Calculated properties

r2SCAN run on BaSc₂F₈ (C2/m) finished: volume = 12.3 Å³ per atom
r2SCAN run on Ba2MgZn4Sn3 (P-4m2) finished: volume = 25.2 Å³ per atom
r2SCAN run on La₂Mn₂Si₂N (C2/m) finished: volume = 18.8 Å³ per atom
vdW-DF-cx run on alpha-WB finished: volume = 10.3 Å³ per atom [observed: volume 10.27 Å³/atom (diffraction)]
r2SCAN run on La₄NbN₅ (I4) finished: volume = 16.9 Å³ per atom
GFN1-xTB (tight binding) run on Ga₂AlPAs₂ (Imm2) finished: volume = 22.7 Å³ per atom
OFR2 run on TiSiC2 (P3m1), -2% uniaxial strain along [0001] finished: volume = 11.6 Å³ per atom
r2SCAN-L run on Cu₃BiTe₄ (P-43m) finished: volume = 29.1 Å³ per atom
r2SCAN+U run on Ba₂Ni(BO₃)₂ (R-3m) finished: volume = 12.3 Å³ per atom
revPBE+D3 run on LiN₃ (C2/m) finished: volume = 10.9 Å³ per atom
r2SCAN run on VIrSi (Pnma) finished: volume = 14.0 Å³ per atom
PET-MAD-S 1.6+D3(BJ) (machine-learned potential) run on C14H12N2Se4 (P-1), at 2 GPa (remark: doubtful: it relaxed to a cell whose proportions differ from the given one's by over 8%) finished: volume = 10.5 Å³ per atom
r2SCAN+rVV10 run on CsPaSe₃ (Pm-3m) finished: volume = 33.2 Å³ per atom
r2SCAN run on Sr2AuGa (P21/m) finished: volume = 30.4 Å³ per atom
GAM run on RuCuAl₂ (Cmmm) finished: volume = 13.4 Å³ per atom
r2SCAN run on Sc5Si6 (Cmmm) finished: volume = 17.8 Å³ per atom
r2SCAN+rVV10 run on C₁₄H₉Cl₂NO (P2₁) finished: volume = 10.7 Å³ per atom
HSE06+D3(BJ) run on 1T-SnSe2 (P-3m1), +1.5% uniaxial strain along [11-20] finished: volume = 24.9 Å³ per atom [observed: unstrained SnSe2 (P-3m1): volume 25.73 Å³/atom (diffraction)]
r2SCAN+rVV10 run on BaTi₂Se₅ (P2₁/m) finished: volume = 24.8 Å³ per atom
r2SCAN+rVV10 run on Ag₃NbSe₄ (P-43m) finished: volume = 28.7 Å³ per atom
HSE06 run on BaMgSeSO8 (R3) finished: volume = 13.5 Å³ per atom
HSEsol run on Sc₇In₈VSe₁₆ (C2/m) finished: volume = 24.2 Å³ per atom
r2SCAN run on ErGa₆ (P4/nbm) finished: volume = 18.6 Å³ per atom
r2SCAN run on Sr₂TiSiN₄ (Pca2₁) finished: volume = 14.4 Å³ per atom
r2SCAN run on RbNa₆Hg₄ (P-6m2) finished: volume = 31.1 Å³ per atom
r2SCAN run on MoNiPt₄ (P2/c) finished: volume = 14.7 Å³ per atom
r2SCAN+rVV10 run on CaMg(O2)2 (R-3) finished: volume = 11.2 Å³ per atom
r2SCAN+U run on BaFe₆O₁₀ (F23) finished: volume = 15.6 Å³ per atom
r2SCAN+D4 run on As₂Te₂Se (C2/m) finished: volume = 28.1 Å³ per atom
mBEEF run on CsKBe2Br6 (Cm), -1.5% biaxial strain in the (100) plane finished: volume = 33.2 Å³ per atom
r2SCAN run on VCoSiGe (P21/m), 2 + 2 superlattice finished: volume = 12.8 Å³ per atom
LDA run on RbAu₂As (Cmcm) finished: volume = 28.3 Å³ per atom